Computed values

GaBAs2 (space group R3m), biaxial ε∥ = -1.5%, (0001) plane
functional: PBEsol
VRH shear modulus G: 62.82 GPa
Hill-averaged Young's modulus: 156.2 GPa
single-crystal elastic constant C11: 183.1 GPa
single-crystal elastic constant C12: 54.53 GPa
single-crystal elastic constant C13: 51.47 GPa
single-crystal elastic constant C33: 235.8 GPa

Cs3AgFeO4 (space group C2/c)
functional: r2SCAN
mass density: 5.29 g/cm^3
E_coh per atom: 3.63 eV/atom

MoTaW2 (space group P4mm)
functional: optB88-vdW
average volume per atom: 16.5 Å3/atom

CaNbCu (space group P4/nmm)
functional: a learned potential, on a structure that the potential relaxed and DFT didn't
MLIP-relaxed volume (no DFT relaxation): 20.76 Å3/atom
MLFF formation energy E_form of the MLFF-optimised structure without DFT re-optimisation: 0.065 eV/atom
MLIP energy above competing phases (MLIP-relaxed structure, no DFT relaxation): 127 meV per atom

Ca2Pb7F18 (space group P42/mnm)
functional: PBEsol
remark: without LO-TO splitting
top zone-centre optical mode: 350 cm^-1

LiOH (anhydrous lithium hydroxide) (space group P4/nmm)
functional: optB86b-vdW
average volume per atom: 8.9 Å3/atom
lab value: volume 9.08 Å³/atom (diffraction)

Mg2GaTaO6 (space group R3)
functional: r2SCAN, averaged at 300 K
average hole effective mass: 2.46 m0

Sb2S3 (diantimony trisulfide) (space group R-3m), two-dimensional (2D) nanosheet, 3 monolayers
functional: PBE+D3
cleaving energy: 0.39 J m⁻²

YScGa2N4 (space group P4mm), in the unit cell of YScIn2N4
functional: r2SCAN
directional harmonic mean hole mass ⟨1/mh*⟩⁻¹: 0.329 m0

ZrSn3S8 (space group R-3m)
functional: PBE
single-crystal elastic constant C13: 16.99 GPa
single-crystal elastic constant C33: 74.80 GPa
single-crystal elastic constant C44: 19.88 GPa
Poisson's ratio (Voigt–Reuss–Hill average): 0.243
polycrystalline P-wave velocity: 4.089 km s⁻¹
transverse wave speed cT in a polycrystalline solid: 2.382 km s⁻¹

Au3NbTe4 (space group P63/mmc)
functional: HSE06
calculated band gap: 0.00 eV

SrCuP (space group P63/mmc)
functional: PW91
remark: doubtful: it includes the strain energy of another functional's geometry
ΔEf: -0.85 eV/atom